Simulation summary

Q: What does r2SCAN+rVV10 give for monoclinic BiAsO4 (bismuth arsenate) (#15)?
A: The bulk modulus B0 is 151 GPa.

Task: estimate the r²SCAN result for cubic CrV (#221).
Answer: bulk modulus B0 136 GPa

Task: estimate the r²SCAN result for rhombohedral SnInRhBa (#160).
Answer: bulk modulus B0 56 GPa

Q: What does r2SCAN+U give for tetragonal W2Gd2O7 (#88)?
A: The bulk modulus B0 is 199 GPa.

Task: estimate the r²SCAN result for tetragonal MgScY4 (#123).
Answer: bulk modulus B0 42 GPa

Task: estimate the GGA-PBEsol result for tetragonal IrCoLaGe2 (#119).
Answer: bulk modulus B0 135 GPa

Q: What does r²SCAN give for monoclinic Ni3CoSi4 (#6)?
A: The bulk modulus B0 is 190 GPa.

Q: What does r2SCAN+rVV10 give for triclinic Ag3Cr(NH3)6(CN)6·2H2O (#2)?
A: The bulk modulus B0 is 20 GPa.

Q: What does r²SCAN give for tetragonal InRu3Hf2 (#123)?
A: The bulk modulus B0 is 199 GPa.

Q: What does r²SCAN give for orthorhombic InCuTeS (#24)?
A: The bulk modulus B0 is 59 GPa.

Q: What does r²SCAN give for orthorhombic BaFe2O4 (barium monoferrite) (#36)?
A: The bulk modulus B0 is 74 GPa.

Q: What does r²SCAN give for monoclinic Nb3Ta2C4 (#12)?
A: The bulk modulus B0 is 263 GPa.

Task: estimate the r²SCAN result for monoclinic FeMn2 (#8).
Answer: bulk modulus B0 95 GPa

Task: estimate the r²SCAN result for monoclinic CuRhLa2 (#11).
Answer: bulk modulus B0 62 GPa

Task: estimate the r²SCAN result for ScPdZnAl (F-43m).
Answer: bulk modulus B0 119 GPa

Task: estimate the r²SCAN result for orthorhombic Al6Fe6Y (#71).
Answer: bulk modulus B0 119 GPa

Q: What does r²SCAN give for rhombohedral TiSnB2O6 (#148)?
A: The bulk modulus B0 is 121 GPa.

Q: What does GGA-PBEsol give for monoclinic Rh4TaHf3 (#8)?
A: The bulk modulus B0 is 194 GPa.

Q: What does r²SCAN give for orthorhombic AuCuZr2Hf2 (#65)?
A: The bulk modulus B0 is 128 GPa.

Q: What does r2SCAN+rVV10 give for orthorhombic CrSBr (chromium sulfide bromide) (#59)?
A: The bulk modulus B0 is 33 GPa.
Experiment gives it a bulk modulus of 17.15 GPa (powder).

Q: What does r²SCAN give for Hf3ZrC2 (R-3m)?
A: The bulk modulus B0 is 139 GPa.

Task: estimate the DFT-LDA result for NaPt2Si2 (I4/mmm).
Answer: bulk modulus B0 112 GPa

Task: estimate the r²SCAN result for monoclinic La2B8O15 (#13).
Answer: bulk modulus B0 189 GPa

Task: estimate the SevenNet-0 (machine-learned potential) result for tetragonal ScSbS (#129).
Answer: bulk modulus B0 60 GPa